α-NiS (P63/mmc); PBE+U; polycrystalline shear modulus G 38.3 GPa; isotropic Young's modulus 101 GPa; isotropic Poisson's ratio 0.319; elastic tensor component C11 154 GPa; elastic tensor component C12 72.1 GPa; elastic tensor component C13 57.2 GPa
YB6 (Pm-3m); PBE+D3; polycrystalline shear modulus G 81.1 GPa; isotropic Young's modulus 211 GPa; isotropic Poisson's ratio 0.303; elastic tensor component C11 478 GPa; elastic tensor component C12 30.1 GPa; elastic tensor component C13 30.1 GPa; vs measured: Young's modulus = 383 GPa
PdErSb (F-43m); r²SCAN; polycrystalline shear modulus G 49.9 GPa; isotropic Young's modulus 128 GPa; isotropic Poisson's ratio 0.287; elastic tensor component C11 159 GPa; elastic tensor component C12 70.9 GPa; elastic tensor component C13 70.9 GPa; vs measured: Young's modulus = 123 GPa (half-Heusler, polycrystal, PEM)
chalcopyrite GaAgSe2; r²SCAN; polycrystalline shear modulus G 17.2 GPa; isotropic Young's modulus 47.0 GPa; isotropic Poisson's ratio 0.364; elastic tensor component C11 76.5 GPa; elastic tensor component C12 49.7 GPa; elastic tensor component C13 49.9 GPa; vs measured: C11 = 80.1 GPa (inelastic neutron scattering), C12 = 51.6 GPa (inelastic neutron scattering), C13 = 52.6 GPa (inelastic neutron scattering)
IrEuGe3 (I4mm); PBEsol; polycrystalline shear modulus G 46.6 GPa; isotropic Young's modulus 122 GPa; isotropic Poisson's ratio 0.307; elastic tensor component C11 178 GPa; elastic tensor component C12 53.3 GPa; elastic tensor component C13 77.8 GPa
L12 Rh3Nb; SCAN; polycrystalline shear modulus G 167 GPa; isotropic Young's modulus 419 GPa; isotropic Poisson's ratio 0.252; elastic tensor component C11 450 GPa; elastic tensor component C12 198 GPa; elastic tensor component C13 198 GPa
cubic perovskite PbCsCl3; SCAN; polycrystalline shear modulus G 10.6 GPa; isotropic Young's modulus 27.9 GPa; isotropic Poisson's ratio 0.315; elastic tensor component C11 59.0 GPa; elastic tensor component C12 8.3 GPa; elastic tensor component C13 8.3 GPa; vs measured: shear modulus = 5.67 GPa (cubic perovskite, 323 K, Hill average of single-crystal constants, pulse ultrasonic elastic constants), Poisson's ratio = 0.373 (cubic perovskite, single crystal, 323 K, isotropic Hill average from single-crystal elastic constants, ultrasonic pulse)
skutterudite CoP3; AM05; polycrystalline shear modulus G 123 GPa; isotropic Young's modulus 296 GPa; isotropic Poisson's ratio 0.204; elastic tensor component C11 344 GPa; elastic tensor component C12 78.5 GPa; elastic tensor component C13 78.5 GPa
wolframite InTaO4 (P2/c); r2SCAN+D4; polycrystalline shear modulus G 76.9 GPa; isotropic Young's modulus 203 GPa; isotropic Poisson's ratio 0.323; elastic tensor component C11 276 GPa; elastic tensor component C12 160 GPa; elastic tensor component C13 159 GPa
rock-salt HfC; HSE06; polycrystalline shear modulus G 202 GPa; isotropic Young's modulus 477 GPa; isotropic Poisson's ratio 0.179; elastic tensor component C11 533 GPa; elastic tensor component C12 106 GPa; elastic tensor component C13 106 GPa; vs measured: shear modulus = 193 GPa (polycrystal, 298 K, C/Hf 0.967, adjusted to zero porosity), Young's modulus = 461 GPa (B1 NaCl, 298 K), Poisson's ratio = 0.17 (298 K, approximate value), C11 = 500 GPa (B1 NaCl, 298 K), C12 = 114 GPa (B1 NaCl, 298 K)
Ni; revPBE; polycrystalline shear modulus G 91.5 GPa; isotropic Young's modulus 236 GPa; isotropic Poisson's ratio 0.287; elastic tensor component C11 261 GPa; elastic tensor component C12 146 GPa; elastic tensor component C13 146 GPa; vs measured: shear modulus = 76 GPa (electroformed), Young's modulus = 207 GPa, Poisson's ratio = 0.3 (fcc, 298 K), C11 = 250.8 GPa (fcc, single crystal, 300 K), C12 = 150.8 GPa (fcc)